First-principles data

compound & space group & case & expt. & theory & mean atomic volume [Å³/atom] \\
\hline
CaPdAlGe$_{2}$ & I-4m2 & - & - & r2SCAN meta-GGA & 18.7 \\
Hf$_{6}$MnSb$_{2}$ & P-62m & - & - & r2SCAN meta-GGA & 20.9 \\
In$_{3}$AsSe$_{3}$ & Cm & - & - & r²SCAN+rVV10 & 29.2 \\
alpha-GeTe & R3m & under uniaxial strain of +2% in the [11-20] direction & unstrained GeTe (Fm-3m): volume 27.27 Å³/atom (diffraction) & PET-OMAD-S (machine-learned potential) & 26.2 \\
Sc$_{2}$ZrGa & P4/mmm & - & - & r2SCAN meta-GGA & 21.3 \\
Sc$_{6}$Ni$_{3}$Zn$_{3}$BC$_{2}$ & C2/m & - & - & PET-OMat-S (machine-learned potential) & 15.7 \\
AlZnSn & P6$_{3}$mc & - & - & DFT-LDA & 20.2 \\
Ta$_{10}$FeCo & I4/mmm & - & - & SevenNet-0 (machine-learned potential) & 17.1 \\
Sc$_{4}$MgPd$_{2}$Ag & R-3m & - & - & r2SCAN meta-GGA & 19.4 \\
HfZrC & P3m1 & - & - & HSE06 hybrid DFT & 16.9 \\
NaCl-type AmTe & - & - & - & r2SCAN meta-GGA & 34.0 \\
thomsenolite (NaCaAlF$_{6}$·H$_{2}$O) & - & - & volume 10.29 Å³/atom (diffraction) & r2SCAN meta-GGA & 10.2 \\
KInSe$_{2}$ & C2/c & - & volume 31.17 Å³/atom (diffraction) & PBE0 & 32.5 \\
CuNiS$_{4}$ & P2$_{1}$/c & - & - & r2SCAN meta-GGA & 15.6 \\
HgZnS$_{2}$ & P3m1 & - & - & DFT-LDA & 21.4 \\
Sr$_{3}$PtGe$_{3}$ & C2/m & - & - & r2SCAN meta-GGA & 26.0 \\